First ionization energy
- Rn: 10.75 eV
- He: 24.59 eV